KAuF4 (P4/mmm) / DFT (LDA) / density of states within about 0.2 eV of the Fermi level: 0.159 states/eV per atom
ZnH₂C₄O₄ (C2/c, No. 15) / DFT-r2SCAN / highest phonon frequency: 3203 cm-1 / highest longitudinal phonon frequency at gamma: 3203 cm-1 / mean phonon frequency: 832 cm-1 / Debye temperature of the mean phonon frequency: 1596 K / widest phonon gap: 1496 cm-1 / zero point energy: 154.7 meV/atom
KBa₂O (Cmme, No. 67) / r2SCAN+rVV10 / field gradient's asymmetry (K): 0.24 / field gradient's asymmetry (Ba): 0.64
Ca3Pt8Au (R3m) / DFT-r2SCAN / unscreened plasma energy of free electrons: 4.19 eV / least unscreened plasma energy over polarisations: 4.04 eV / plasmonic quality −ε1/ε2 at 633 nm: 0.32 / sunlight absorbed by an opaque piece: 37 % / daylight through a 10 nm film: 25 % / width of hyperbolic range: 0.00 eV
Hf₂Cu₂Zn₁₅ (R-3m, No. 166) / DFT-r2SCAN / states at Fermi level with spin-orbit coupling: 0.25 per eV per atom / cohesive energy with spin-orbit coupling: 2.33 eV/atom
Na2CuNiF6 (P21/c) / r2SCAN+U / field gradient Vzz (Na): 0.69 ×10²¹ V/m² / field gradient's asymmetry (Na): 0.85 / quadrupole coupling size (Na): 1.73 MHz / highest NQR line (Na): 0.963 MHz / field gradient Vzz (Cu): -26.1 ×10²¹ V/m² / field gradient's asymmetry (Cu): 0.19
Ag₂ZnPbSe₄ (I-4, No. 82) / PBEsol+D3(BJ) / energy of formation: -0.1 eV per atom
chalcopyrite AgAlS₂ / B3LYP / volume: 22 Å³ per atom [measured: volume = 20.80 Å³/atom (diffraction)]
α-As₂Se₃, missing Se atom (v_Se), Wyckoff 4e, x = 0.13, y = 0.62, z = 0.6 / r2SCAN+rVV10 with HSE06 band edges (remark: further charges may be stable) / zero phonon line (electron capture at charge +2): 1.47 eV / relaxation energy (electron capture at charge +2): 0.55 eV / mean phonon energy (electron capture at charge +2): 9 meV / lower bound on the Huang Rhys factor (electron capture at charge +2): 62.0 / classical barrier to nonradiative capture (electron capture at charge +2): 0.38 eV / emission peak if radiative (electron capture at charge +2): 0.92 eV
P63/mmc Mg(10-10) on F-43m BN(110) / r2SCAN+rVV10 (remark: this method failed a lab check: work of separation) / work of separation: 0.760 J/m²
Bi12SnO20 (I23), Al on Sn's site, in the growth that favours it most / r2SCAN with HSE06 band edges (remark: further charges may be stable) / formation energy with Fermi level at valence band top (charge -1): 1.52 eV
ScNbS4 (C2/m) / r2SCAN+rVV10 (remark: has imaginary modes; without LO-TO splitting) / top optical phonon: 357 cm⁻¹